{"formula": "LiLu4Ge4", "sg": "Pnma", "xc": "r2SCAN, harmonic", "r2SCAN vibrational entropy at 298 K [J/(mol K)]": 333.0, "ω_max(Γ) (r2SCAN, no LO-TO splitting) [cm^-1]": 394, "phonon ω_min (r2SCAN, negative if imaginary, else 0) [cm^-1]": 0, "frequency of the lowest-lying optic mode at the Brillouin-zone centre (r²SCAN, imaginary taken as negative) [cm^-1]": 51, "average phonon frequency (r2SCAN) [cm^-1]": 149, "zero-point vibrational energy (ZPVE) from the r2SCAN meta-GGA [meV/atom]": 27.8}
{"formula": "ScNiBC", "sg": "P4/nmm", "xc": "r2SCAN, harmonic", "r2SCAN vibrational entropy at 298 K [J/(mol K)]": 65.6, "ω_max(Γ) (r2SCAN, no LO-TO splitting) [cm^-1]": 1161, "phonon ω_min (r2SCAN, negative if imaginary, else 0) [cm^-1]": 0, "frequency of the lowest-lying optic mode at the Brillouin-zone centre (r²SCAN, imaginary taken as negative) [cm^-1]": 123, "average phonon frequency (r2SCAN) [cm^-1]": 405, "zero-point vibrational energy (ZPVE) from the r2SCAN meta-GGA [meV/atom]": 75.3}
{"formula": "YInS3", "sg": "P21/m", "xc": "r2SCAN, harmonic", "r2SCAN vibrational entropy at 298 K [J/(mol K)]": 165.5, "ω_max(Γ) (r2SCAN, no LO-TO splitting) [cm^-1]": 374, "phonon ω_min (r2SCAN, negative if imaginary, else 0) [cm^-1]": 0, "frequency of the lowest-lying optic mode at the Brillouin-zone centre (r²SCAN, imaginary taken as negative) [cm^-1]": 38, "average phonon frequency (r2SCAN) [cm^-1]": 188, "zero-point vibrational energy (ZPVE) from the r2SCAN meta-GGA [meV/atom]": 34.9}
{"formula": "triclinic CuWO4", "sg": "P-1", "observed": "standard entropy 129 J/(mol K) (298 K), highest zone-centre phonon 905.9 cm⁻¹ (single crystal, Raman scattering)", "xc": "harmonic phonons (r2SCAN, with PBEsol+U's Born charges)", "r2SCAN vibrational entropy at 298 K [J/(mol K)]": 115.2, "r2SCAN harmonic phonon heat capacity at 298 K [J/(mol K)]": 110.4, "ω_max(Γ) (r2SCAN, no LO-TO splitting) [cm^-1]": 896, "phonon ω_min (r2SCAN, negative if imaginary, else 0) [cm^-1]": 0, "frequency of the lowest-lying optic mode at the Brillouin-zone centre (r²SCAN, imaginary taken as negative) [cm^-1]": 95, "average phonon frequency (r2SCAN) [cm^-1]": 384}
{"formula": "Ti5CN4", "sg": "R-3m", "xc": "r2SCAN, harmonic", "r2SCAN vibrational entropy at 298 K [J/(mol K)]": 146, "ω_max(Γ) (r2SCAN, no LO-TO splitting) [cm^-1]": 676, "phonon ω_min (r2SCAN, negative if imaginary, else 0) [cm^-1]": 0, "frequency of the lowest-lying optic mode at the Brillouin-zone centre (r²SCAN, imaginary taken as negative) [cm^-1]": 146, "average phonon frequency (r2SCAN) [cm^-1]": 404, "zero-point vibrational energy (ZPVE) from the r2SCAN meta-GGA [meV/atom]": 75.2}
{"formula": "Pr2MgNiO6", "sg": "P31c", "xc": "r2SCAN, harmonic", "r2SCAN vibrational entropy at 298 K [J/(mol K)]": 194, "ω_max(Γ) (r2SCAN, no LO-TO splitting) [cm^-1]": 740, "phonon ω_min (r2SCAN, negative if imaginary, else 0) [cm^-1]": 0, "frequency of the lowest-lying optic mode at the Brillouin-zone centre (r²SCAN, imaginary taken as negative) [cm^-1]": 69, "average phonon frequency (r2SCAN) [cm^-1]": 358, "zero-point vibrational energy (ZPVE) from the r2SCAN meta-GGA [meV/atom]": 66.5}
{"formula": "zinc-blende ZnSe", "observed": "standard entropy 16.8 cal/(mol K) (298 K), highest zone-centre phonon 207 cm⁻¹ (zincblende, Raman scattering)", "xc": "r2SCAN, harmonic", "r2SCAN vibrational entropy at 298 K [J/(mol K)]": 72.0, "ω_max(Γ) (r2SCAN, no LO-TO splitting) [cm^-1]": 204, "phonon ω_min (r2SCAN, negative if imaginary, else 0) [cm^-1]": 0, "frequency of the lowest-lying optic mode at the Brillouin-zone centre (r²SCAN, imaginary taken as negative) [cm^-1]": 204, "average phonon frequency (r2SCAN) [cm^-1]": 154, "zero-point vibrational energy (ZPVE) from the r2SCAN meta-GGA [meV/atom]": 28.7}
{"formula": "bcc Fe", "sg": "Im-3m", "observed": "standard entropy 27 J/(mol K) (α cubic)", "xc": "r2SCAN, harmonic", "r2SCAN vibrational entropy at 298 K [J/(mol K)]": 26.8}
{"formula": "CaNiBN", "sg": "P4/nmm", "xc": "r2SCAN, harmonic", "r2SCAN vibrational entropy at 298 K [J/(mol K)]": 73.2, "ω_max(Γ) (r2SCAN, no LO-TO splitting) [cm^-1]": 1272, "phonon ω_min (r2SCAN, negative if imaginary, else 0) [cm^-1]": 0, "frequency of the lowest-lying optic mode at the Brillouin-zone centre (r²SCAN, imaginary taken as negative) [cm^-1]": 145, "average phonon frequency (r2SCAN) [cm^-1]": 376, "zero-point vibrational energy (ZPVE) from the r2SCAN meta-GGA [meV/atom]": 70.0}
{"formula": "LiTl2CrF6", "sg": "R-3m", "xc": "harmonic phonons (r2SCAN, with PBEsol+U's Born charges)", "r2SCAN vibrational entropy at 298 K [J/(mol K)]": 318, "r2SCAN harmonic phonon heat capacity at 298 K [J/(mol K)]": 218, "ω_max(Γ) (r2SCAN, no LO-TO splitting) [cm^-1]": 569, "phonon ω_min (r2SCAN, negative if imaginary, else 0) [cm^-1]": 0, "frequency of the lowest-lying optic mode at the Brillouin-zone centre (r²SCAN, imaginary taken as negative) [cm^-1]": 41, "average phonon frequency (r2SCAN) [cm^-1]": 229}
{"formula": "Ta3Zn2N", "sg": "P4132", "xc": "r2SCAN, harmonic", "r2SCAN vibrational entropy at 298 K [J/(mol K)]": 171.6, "ω_max(Γ) (r2SCAN, no LO-TO splitting) [cm^-1]": 646, "phonon ω_min (r2SCAN, negative if imaginary, else 0) [cm^-1]": 0, "frequency of the lowest-lying optic mode at the Brillouin-zone centre (r²SCAN, imaginary taken as negative) [cm^-1]": 100, "average phonon frequency (r2SCAN) [cm^-1]": 231, "zero-point vibrational energy (ZPVE) from the r2SCAN meta-GGA [meV/atom]": 42.9}
{"formula": "LaIrGe", "sg": "I41md", "xc": "r2SCAN, harmonic", "r2SCAN vibrational entropy at 298 K [J/(mol K)]": 126.9, "ω_max(Γ) (r2SCAN, no LO-TO splitting) [cm^-1]": 245, "phonon ω_min (r2SCAN, negative if imaginary, else 0) [cm^-1]": 0, "frequency of the lowest-lying optic mode at the Brillouin-zone centre (r²SCAN, imaginary taken as negative) [cm^-1]": 32, "average phonon frequency (r2SCAN) [cm^-1]": 121, "zero-point vibrational energy (ZPVE) from the r2SCAN meta-GGA [meV/atom]": 22.6}
{"formula": "YZn5", "sg": "P6/mmm", "xc": "r2SCAN, harmonic", "r2SCAN vibrational entropy at 298 K [J/(mol K)]": 223.2, "ω_max(Γ) (r2SCAN, no LO-TO splitting) [cm^-1]": 248, "phonon ω_min (r2SCAN, negative if imaginary, else 0) [cm^-1]": 0, "frequency of the lowest-lying optic mode at the Brillouin-zone centre (r²SCAN, imaginary taken as negative) [cm^-1]": 77, "average phonon frequency (r2SCAN) [cm^-1]": 140, "zero-point vibrational energy (ZPVE) from the r2SCAN meta-GGA [meV/atom]": 26.1}
{"formula": "BiCu3O6", "sg": "Cmmm", "xc": "r2SCAN, harmonic", "r2SCAN vibrational entropy at 298 K [J/(mol K)]": 214, "ω_max(Γ) (r2SCAN, no LO-TO splitting) [cm^-1]": 628, "phonon ω_min (r2SCAN, negative if imaginary, else 0) [cm^-1]": 0, "frequency of the lowest-lying optic mode at the Brillouin-zone centre (r²SCAN, imaginary taken as negative) [cm^-1]": 85, "average phonon frequency (r2SCAN) [cm^-1]": 320, "zero-point vibrational energy (ZPVE) from the r2SCAN meta-GGA [meV/atom]": 59.5}
{"formula": "CoNi4Be8", "sg": "P2/m", "xc": "r2SCAN, harmonic", "r2SCAN vibrational entropy at 298 K [J/(mol K)]": 213, "ω_max(Γ) (r2SCAN, no LO-TO splitting) [cm^-1]": 603, "phonon ω_min (r2SCAN, negative if imaginary, else 0) [cm^-1]": 0, "frequency of the lowest-lying optic mode at the Brillouin-zone centre (r²SCAN, imaginary taken as negative) [cm^-1]": 88, "average phonon frequency (r2SCAN) [cm^-1]": 378, "zero-point vibrational energy (ZPVE) from the r2SCAN meta-GGA [meV/atom]": 70.4}
{"formula": "Pt", "sg": "Fm-3m", "observed": "standard entropy 41.8 J/(mol K) (fcc, 298 K)", "xc": "r2SCAN, harmonic", "r2SCAN vibrational entropy at 298 K [J/(mol K)]": 41.5, "phonon ω_min (r2SCAN, negative if imaginary, else 0) [cm^-1]": 0, "average phonon frequency (r2SCAN) [cm^-1]": 117, "zero-point vibrational energy (ZPVE) from the r2SCAN meta-GGA [meV/atom]": 21.7, "highest lattice vibrational frequency from the r2SCAN meta-GGA [cm^-1]": 192, "r2SCAN minimum phonon frequency ω_min over cell-doubling modes (< 0 if imaginary) [cm^-1]": 93}
{"formula": "Mg4ZnSe5", "sg": "R3m", "xc": "r2SCAN, harmonic", "r2SCAN vibrational entropy at 298 K [J/(mol K)]": 331, "ω_max(Γ) (r2SCAN, no LO-TO splitting) [cm^-1]": 335, "phonon ω_min (r2SCAN, negative if imaginary, else 0) [cm^-1]": 0, "frequency of the lowest-lying optic mode at the Brillouin-zone centre (r²SCAN, imaginary taken as negative) [cm^-1]": 34, "average phonon frequency (r2SCAN) [cm^-1]": 184, "zero-point vibrational energy (ZPVE) from the r2SCAN meta-GGA [meV/atom]": 34.2}
{"formula": "La2ZnNiO6", "sg": "R-3", "xc": "r2SCAN, harmonic", "r2SCAN vibrational entropy at 298 K [J/(mol K)]": 217, "ω_max(Γ) (r2SCAN, no LO-TO splitting) [cm^-1]": 659, "phonon ω_min (r2SCAN, negative if imaginary, else 0) [cm^-1]": 0, "frequency of the lowest-lying optic mode at the Brillouin-zone centre (r²SCAN, imaginary taken as negative) [cm^-1]": 68, "average phonon frequency (r2SCAN) [cm^-1]": 317, "zero-point vibrational energy (ZPVE) from the r2SCAN meta-GGA [meV/atom]": 58.9}
{"formula": "Zr3ZnO", "sg": "Cmcm", "xc": "r2SCAN, harmonic", "r2SCAN vibrational entropy at 298 K [J/(mol K)]": 145.0, "ω_max(Γ) (r2SCAN, no LO-TO splitting) [cm^-1]": 428, "phonon ω_min (r2SCAN, negative if imaginary, else 0) [cm^-1]": 0, "frequency of the lowest-lying optic mode at the Brillouin-zone centre (r²SCAN, imaginary taken as negative) [cm^-1]": 103, "average phonon frequency (r2SCAN) [cm^-1]": 209, "zero-point vibrational energy (ZPVE) from the r2SCAN meta-GGA [meV/atom]": 38.8}